* YNi2IrB (P4/mmm): r²SCAN (remark: metallic, and in good metals electrons carry most of the heat) B/G 3.14, speed of longitudinal sound waves 5.03 km/s, transverse sound velocity 2.38 km/s, Debye sound velocity v_D 2.67 km/s, Debye temperature θ_D 334 K, minimum phonon thermal conductivity 0.96 W/m-K
* C14H12MnN2O6 (P21/c): r2SCAN+rVV10 B/G 2.18, speed of longitudinal sound waves 4.72 km/s, transverse sound velocity 2.52 km/s, Debye sound velocity v_D 2.81 km/s, Debye temperature θ_D 390 K, minimum phonon thermal conductivity 1.2 W/m-K
* C10H6Cd2O10 (C2/c): r2SCAN+rVV10 B/G 2.05, speed of longitudinal sound waves 4.61 km/s, transverse sound velocity 2.51 km/s, Debye sound velocity v_D 2.80 km/s, Debye temperature θ_D 387 K, minimum phonon thermal conductivity 1.2 W/m-K
* ScVO3 (R-3): r2SCAN+U B/G 2.48, speed of longitudinal sound waves 8.45 km/s, transverse sound velocity 4.33 km/s, Debye sound velocity v_D 4.85 km/s, Debye temperature θ_D 650 K, minimum phonon thermal conductivity 1.9 W/m-K
* SrMgO2 (Pnma): r²SCAN B/G 1.42, speed of longitudinal sound waves 5.45 km/s, transverse sound velocity 3.28 km/s, Debye sound velocity v_D 3.63 km/s, Debye temperature θ_D 450 K, minimum phonon thermal conductivity 1.2 W/m-K
* BaMnP2O7 (P-1): r2SCAN+U B/G 2.18, speed of longitudinal sound waves 4.82 km/s, transverse sound velocity 2.57 km/s, Debye sound velocity v_D 2.87 km/s, Debye temperature θ_D 361 K, minimum phonon thermal conductivity 0.99 W/m-K
* Sb2Se (P-3m1): r2SCAN+rVV10 (remark: metallic, and in good metals electrons carry most of the heat) B/G 1.63, speed of longitudinal sound waves 3.29 km/s, transverse sound velocity 1.91 km/s, Debye sound velocity v_D 2.12 km/s, Debye temperature θ_D 205 K, minimum phonon thermal conductivity 0.42 W/m-K
* Y2Pt9Ge (P4/mmm): r²SCAN (remark: metallic, and in good metals electrons carry most of the heat) B/G 3.22, speed of longitudinal sound waves 4.08 km/s, transverse sound velocity 1.91 km/s, Debye sound velocity v_D 2.15 km/s, Debye temperature θ_D 252 K, minimum phonon thermal conductivity 0.68 W/m-K
* Ti2Pd3Cu4 (C2/m): r²SCAN (remark: metallic, and in good metals electrons carry most of the heat) B/G 2.77, speed of longitudinal sound waves 5.29 km/s, transverse sound velocity 2.61 km/s, Debye sound velocity v_D 2.93 km/s, Debye temperature θ_D 366 K, minimum phonon thermal conductivity 1.0 W/m-K
* Sr4HfO6 (R-3c): r²SCAN B/G 1.86, speed of longitudinal sound waves 5.25 km/s, transverse sound velocity 2.94 km/s, Debye sound velocity v_D 3.27 km/s, Debye temperature θ_D 389 K, minimum phonon thermal conductivity 0.99 W/m-K
* CuAl5S8 (F-43m): r²SCAN B/G 1.93, speed of longitudinal sound waves 7.35 km/s, transverse sound velocity 4.07 km/s, Debye sound velocity v_D 4.53 km/s, Debye temperature θ_D 518 K, minimum phonon thermal conductivity 1.3 W/m-K
* gamma-Ag5Cd8: r²SCAN (remark: metallic, and in good metals electrons carry most of the heat) B/G 1.92, speed of longitudinal sound waves 3.77 km/s, transverse sound velocity 2.09 km/s, Debye sound velocity v_D 2.33 km/s, Debye temperature θ_D 258 K, minimum phonon thermal conductivity 0.61 W/m-K
* MnCoRuSb (F-43m): r²SCAN (remark: metallic, and in good metals electrons carry most of the heat) B/G 2.48, speed of longitudinal sound waves 5.42 km/s, transverse sound velocity 2.78 km/s, Debye sound velocity v_D 3.11 km/s, Debye temperature θ_D 382 K, minimum phonon thermal conductivity 1.0 W/m-K
* La5ZnGa4 (P4/mmm): r²SCAN (remark: metallic, and in good metals electrons carry most of the heat) B/G 2.02, speed of longitudinal sound waves 3.72 km/s, transverse sound velocity 2.03 km/s, Debye sound velocity v_D 2.27 km/s, Debye temperature θ_D 225 K, minimum phonon thermal conductivity 0.48 W/m-K
* Li2BeI4 (I-42m): r2SCAN+rVV10 B/G 2.35, speed of longitudinal sound waves 2.38 km/s, transverse sound velocity 1.24 km/s, Debye sound velocity v_D 1.39 km/s, Debye temperature θ_D 129 K, minimum phonon thermal conductivity 0.26 W/m-K
* C8H9N3O2 (P-1): r2SCAN+rVV10 B/G 2.40, speed of longitudinal sound waves 3.79 km/s, transverse sound velocity 1.96 km/s, Debye sound velocity v_D 2.20 km/s, Debye temperature θ_D 318 K, minimum phonon thermal conductivity 1.0 W/m-K
* MnPt6Al (P4/mmm): r²SCAN (remark: metallic, and in good metals electrons carry most of the heat) B/G 2.73, speed of longitudinal sound waves 4.48 km/s, transverse sound velocity 2.22 km/s, Debye sound velocity v_D 2.49 km/s, Debye temperature θ_D 302 K, minimum phonon thermal conductivity 0.82 W/m-K
* RbH2I3O9 (P1): r²SCAN B/G 1.78, speed of longitudinal sound waves 3.02 km/s, transverse sound velocity 1.71 km/s, Debye sound velocity v_D 1.90 km/s, Debye temperature θ_D 229 K, minimum phonon thermal conductivity 0.59 W/m-K
* HgPdP2O7 (C2/c): r²SCAN B/G 1.94, speed of longitudinal sound waves 3.73 km/s, transverse sound velocity 2.06 km/s, Debye sound velocity v_D 2.30 km/s, Debye temperature θ_D 285 K, minimum phonon thermal conductivity 0.76 W/m-K
* C15H30O4 (P1): r2SCAN+rVV10 B/G 2.51, speed of longitudinal sound waves 4.28 km/s, transverse sound velocity 2.18 km/s, Debye sound velocity v_D 2.45 km/s, Debye temperature θ_D 376 K, minimum phonon thermal conductivity 1.3 W/m-K
* CaY2Pd2 (P4/mbm): r²SCAN (remark: metallic, and in good metals electrons carry most of the heat) B/G 4.28, speed of longitudinal sound waves 3.87 km/s, transverse sound velocity 1.63 km/s, Debye sound velocity v_D 1.85 km/s, Debye temperature θ_D 190 K, minimum phonon thermal conductivity 0.47 W/m-K
* SrSn3Te4 (Cmmm): r2SCAN+rVV10 B/G 1.72, speed of longitudinal sound waves 3.61 km/s, transverse sound velocity 2.07 km/s, Debye sound velocity v_D 2.29 km/s, Debye temperature θ_D 212 K, minimum phonon thermal conductivity 0.42 W/m-K
* Mg2Ta2VO8 (C2/c): r2SCAN+U B/G 2.21, speed of longitudinal sound waves 6.08 km/s, transverse sound velocity 3.23 km/s, Debye sound velocity v_D 3.61 km/s, Debye temperature θ_D 480 K, minimum phonon thermal conductivity 1.4 W/m-K
* Ca(O2)2 (P2/m): r2SCAN+rVV10 B/G 2.03, speed of longitudinal sound waves 5.06 km/s, transverse sound velocity 2.76 km/s, Debye sound velocity v_D 3.08 km/s, Debye temperature θ_D 387 K, minimum phonon thermal conductivity 1.0 W/m-K
* CaSmCuO3Cl (P4/nmm): r²SCAN B/G 1.68, speed of longitudinal sound waves 5.19 km/s, transverse sound velocity 2.99 km/s, Debye sound velocity v_D 3.32 km/s, Debye temperature θ_D 405 K, minimum phonon thermal conductivity 1.0 W/m-K
* ordered Ba0.8Ca0.2Te (R-3m): r2SCAN+rVV10 B/G 1.74, speed of longitudinal sound waves 3.46 km/s, transverse sound velocity 1.97 km/s, Debye sound velocity v_D 2.19 km/s, Debye temperature θ_D 190 K, minimum phonon thermal conductivity 0.35 W/m-K
* ordered Hg0.5Cd0.5Se (I-42d): r2SCAN+rVV10 B/G 3.98, speed of longitudinal sound waves 3.24 km/s, transverse sound velocity 1.41 km/s, Debye sound velocity v_D 1.59 km/s, Debye temperature θ_D 155 K, minimum phonon thermal conductivity 0.36 W/m-K
* CaY2Ag3In3 (Amm2): r²SCAN (remark: metallic, and in good metals electrons carry most of the heat) B/G 2.68, speed of longitudinal sound waves 3.78 km/s, transverse sound velocity 1.89 km/s, Debye sound velocity v_D 2.12 km/s, Debye temperature θ_D 221 K, minimum phonon thermal conductivity 0.51 W/m-K
* LaNi2GeP (I4mm): r²SCAN (remark: metallic, and in good metals electrons carry most of the heat) B/G 1.78, speed of longitudinal sound waves 5.30 km/s, transverse sound velocity 3.01 km/s, Debye sound velocity v_D 3.34 km/s, Debye temperature θ_D 392 K, minimum phonon thermal conductivity 0.98 W/m-K; vs measured: LaNi2GeP (alloy, I4/mmm): Debye temperature 369 K (calorimetric, T^3 term of heat capacity)
* In2Te3 (diindium tritelluride) (Imm2): r2SCAN+rVV10 B/G 1.81, speed of longitudinal sound waves 2.77 km/s, transverse sound velocity 1.56 km/s, Debye sound velocity v_D 1.74 km/s, Debye temperature θ_D 156 K, minimum phonon thermal conductivity 0.30 W/m-K; vs measured: In2Te3 (F-43m): longitudinal speed of sound 2.56 km/s, Debye temperature 159 K (from elastic constants, from sound velocity)
* ordered BaPd3Sb0.5P0.5 (R-3m): r²SCAN (remark: metallic, and in good metals electrons carry most of the heat) B/G 3.38, speed of longitudinal sound waves 3.95 km/s, transverse sound velocity 1.82 km/s, Debye sound velocity v_D 2.05 km/s, Debye temperature θ_D 217 K, minimum phonon thermal conductivity 0.53 W/m-K
* H2Si2O3 (R-3): r2SCAN+rVV10 B/G 1.74, speed of longitudinal sound waves 3.38 km/s, transverse sound velocity 1.93 km/s, Debye sound velocity v_D 2.15 km/s, Debye temperature θ_D 278 K, minimum phonon thermal conductivity 0.77 W/m-K